Calculated properties

RuTaO4 [Cmmm] by r²SCAN (remark: the magnetic order is undecided) -> maximum local moment m$_{max}$ 0.67 μB, volume magnetization μ$_{0M}$ 0.18 T, abs(P(E$_{F}$)) 80 %, energy advantage of parallel spin alignment over the best alternative arrangement 1 meV per magnetic atom
GaCuTi$_{6}$ [P4/mmm, #123] by r²SCAN -> maximum local moment m$_{max}$ 0.54 μB, volume magnetization μ$_{0M}$ 0.00 T, abs(P(E$_{F}$)) 0.00 %, energy advantage of parallel spin alignment over the best alternative arrangement -10 meV per magnetic atom
cubic FeGe by r²SCAN -> maximum local moment m$_{max}$ 2.26 μB, volume magnetization μ$_{0M}$ 0.00 T, abs(P(E$_{F}$)) 0.00 %, energy advantage of parallel spin alignment over the best alternative arrangement -16 meV per magnetic atom; vs experimental value: ordered moment 1 μB (for Fe), saturation moment per atom 0.5 μB (B20, bulk, field-saturated helimagnet)
CoFe$_{2}$Sc$_{3}$Ge$_{3}$ [Pnma, #62] by r²SCAN -> maximum local moment m$_{max}$ 2.77 μB, volume magnetization μ$_{0M}$ 0.00 T, abs(P(E$_{F}$)) 0.00 %, energy advantage of parallel spin alignment over the best alternative arrangement -4.1 meV per magnetic atom
Sn$_{4}$Mn$_{6}$ScGe$_{2}$ [P6/mmm, #191] by r²SCAN -> maximum local moment m$_{max}$ 3.41 μB, volume magnetization μ$_{0M}$ 0.00 T, abs(P(E$_{F}$)) 0.00 %, energy advantage of parallel spin alignment over the best alternative arrangement -17 meV per magnetic atom
GdMnHf16(CN2)9N18 [P3] by r²SCAN (remark: the magnetic order is undecided) -> maximum local moment m$_{max}$ 6.88 μB, volume magnetization μ$_{0M}$ 0.07 T, energy advantage of parallel spin alignment over the best alternative arrangement -2 meV per magnetic atom
Fe$_{4}$V$_{9}$B$_{2}$ [Cmmm, #65] by r²SCAN (remark: the magnetic order is undecided) -> maximum local moment m$_{max}$ 2.56 μB, volume magnetization μ$_{0M}$ 0.36 T, abs(P(E$_{F}$)) 13 %
CeTa3S6 [P6322] by r²SCAN (remark: the magnetic order is undecided) -> maximum local moment m$_{max}$ 1.01 μB, volume magnetization μ$_{0M}$ 0.00 T
Sn$_{2}$Cu$_{2}$La$_{3}$ [Immm, #71] by r2SCAN+rVV10 -> maximum local moment m$_{max}$ 0.13 μB, volume magnetization μ$_{0M}$ 0.05 T, abs(P(E$_{F}$)) 41 %
Ni [P4$_{1}$32, #213] by r²SCAN -> maximum local moment m$_{max}$ 0.79 μB, volume magnetization μ$_{0M}$ 0.77 T, abs(P(E$_{F}$)) 81 %, energy advantage of parallel spin alignment over the best alternative arrangement 66 meV per magnetic atom; vs experimental value: Ni (Fm-3m): ordered moment 0.6 μB (for Ni, reduced to saturation at 0 K); Ni (fcc, Fm-3m): saturation magnetisation 0.616 T (293 K)
Al$_{4}$MnN$_{5}$ [I$\bar{4}$, #82] by r²SCAN (remark: the magnetic order is undecided) -> maximum local moment m$_{max}$ 3.19 μB, volume magnetization μ$_{0M}$ 0.44 T, energy advantage of parallel spin alignment over the best alternative arrangement 4 meV per magnetic atom
Ni$_{3}$Fe$_{2}$Si$_{3}$ [Cmcm, #63] by r²SCAN -> maximum local moment m$_{max}$ 2.34 μB, volume magnetization μ$_{0M}$ 0.00 T, abs(P(E$_{F}$)) 0.00 %, energy advantage of parallel spin alignment over the best alternative arrangement -54.5 meV per magnetic atom